KₓAg₁₋ₓNbO₃ (x = 0.5)/NaSbO₃ heterojunction grown on SrTiO₃(001)
functional: a dielectric-dependent hybrid + SOC
remark: this method failed a lab check: barrier for electrons
conduction band offset (NaSbO₃ relative to K₀.₅Ag₀.₅NbO₃): -0.541 eV

BiAuSeS (R3m)
functional: r2SCAN+rVV10
average net Bader charge per Bi atom: 1.30 e
average net Bader charge per Au atom: 0.11 e
average net Bader charge per Se atom: -0.64 e
average net Bader charge per S atom: -0.77 e

LaPd₂ZnGa (I-4m2, tetragonal)
functional: r2SCAN
atomic volume: 19.7 A^3/atom

tetragonal BaO2 (I4/mmm)
functional: r2SCAN
atomic volume: 16.6 A^3/atom
lab value: volume = 16.52 Å³/atom (diffraction)

MgZn4Co6O16 (Cm)
functional: r2SCAN+U
effective mass of electrons: 2.70 m₀

Ta₀.₅Ti₀.₅O₁.₆₄N₀.₄₁ on top of GaN
functional: r2SCAN
remark: a learned potential made the glass
insulator density: 5.967 g cm⁻³
insulator's high-frequency relative permittivity ε∞: 5.340

Cr₄Ga (I4/m, tetragonal)
functional: r2SCAN
atomic volume: 11.7 A^3/atom

Mg₆GaSn (P4/mmm, tetragonal)
functional: PBEsol
minimum optical phonon frequency ω_min at the Γ point (imaginary modes negative): 76.64 cm⁻¹
ab-plane electron-phonon resistivity at 300 K: 8.685 uOhm cm
c-axis electron-phonon resistivity at 300 K: 9.007 uOhm cm
electron-phonon interaction constant lambda: 0.449
electron mean free path at 300 K: 12.18 nm

CuFeCrS4 (P4122)
functional: r2SCAN
elastic constant C11: 161 GPa
elastic constant C12: 59.1 GPa
elastic constant C13: 66.5 GPa
elastic constant C33: 150 GPa
elastic constant C44: 46.6 GPa
elastic constant C66: 39.9 GPa

alpha-ThSi2-type LaGe₂ (103), Ge-terminated, with LaGe beneath
functional: r2SCAN
mean of the two principal surface stresses (tension positive): 1.3 N/m

Hf₂Pt₂AlSb (Fdd2, orthorhombic), Ta-on-Hf substitution (Ta_{Hf}), 1/8 substitution
functional: HSE06
calculated max. energy gap near EF: 1.340 eV
calculated energy gap between occupied and unoccupied states: 0.000 eV

(ClO2)RhF5 (P21/c)
functional: r2SCAN+rVV10
Vzz at the Rh nucleus: -17.0 ×10²¹ V/m²
Rh-site field-gradient asymmetry parameter: 0.62
Vzz at the Cl nucleus: -18.7 ×10²¹ V/m²
Cl-site field-gradient asymmetry parameter: 0.36
Cl quadrupolar coupling constant CQ (absolute value): 37.0 MHz
highest zero-field quadrupole resonance frequency of the Cl nuclei: 18.9 MHz

Am3O3S (R-3)
functional: r2SCAN
magnetic polarization J: 1.62 T
spin polarisation at the Fermi level: 100 %

La₄AsNSe₂ (P2/m, monoclinic)
functional: r2SCAN+rVV10
remark: metallic, and in good metals electrons carry most of the heat
Pugh's ratio B/G: 1.84
longitudinal elastic wave velocity (vl): 4.71 km/s
sound velocity vT (shear mode): 2.64 km/s
average sound velocity: 2.94 km/s
θD: 296 K
amorphous limit of the lattice thermal conductivity: 0.63 W m-1 K-1

Sc₅ZrSn₃ (P6₃/mcm, hexagonal)
functional: r2SCAN
tin 5p occupation number per atom: 3.3
occupied Sn 5p band center relative to the Fermi level: -2.68 eV

BaLa₂MgO₅ (Immm, orthorhombic), free holes
functional: HSE06 + SOC
Seebeck coefficient at 600 K and a carrier concentration of 1e+18 cm⁻³: 789 μV K⁻¹
Seebeck coefficient at 600 K and a carrier concentration of 1e+19 cm⁻³: 591 μV K⁻¹
Seebeck coefficient at 600 K and a carrier concentration of 1e+20 cm⁻³: 393 μV K⁻¹
Seebeck coefficient at 600 K and a carrier concentration of 1e+21 cm⁻³: 200 μV K⁻¹